Computed values

Within r2SCAN, TaRh2 (C2/m) is found to have an average volume per atom of 15 Å³/atom.

Ce4PAt5 (C2/m) was studied in r²SCAN+rVV10, where its average volume per atom equals 38 Å³/atom.

K7NaZn2O6 (P-1) was studied in r2SCAN, where its average volume per atom equals 19 Å³/atom.

Ga4Al2N4SbP (Cm) ((100) biaxial strain, ε = +1.5%) was studied in PBEsol, where its average volume per atom equals 15 Å³/atom.

Ni3Cu2 (I4/mmm) was studied in r2SCAN, where its average volume per atom equals 11 Å³/atom.

Zr2PtNiSi4 (Cmc21) ((001) biaxial strain, ε = +2.25%) was studied in PBEsol, where its average volume per atom equals 16 Å³/atom.

Pt3AgO6 (Cmmm) was studied in PBEsol, where its average volume per atom equals 12 Å³/atom.

Within r2SCAN, YMg2Si2 (P4/mmm) is found to have an average volume per atom of 20 Å³/atom.

Within PBE0, Ca7ScF16 (Fm-3m) is found to have an average volume per atom of 13 Å³/atom.

In the lab, CoIn2 (Fddd) shows a volume of 18.46 Å³/atom (diffraction). Within SevenNet-0 (machine-learned potential), CoIn2 (I4/mcm) is found to have an average volume per atom of 19 Å³/atom.

SrPb2Te3 (P-3m1) was studied in PET-OMat-S (machine-learned potential), where its average volume per atom equals 36 Å³/atom.

In2Ga3As5 (Imm2) ((001) biaxial strain, ε = +3%) was studied in LAK, where its average volume per atom equals 27 Å³/atom.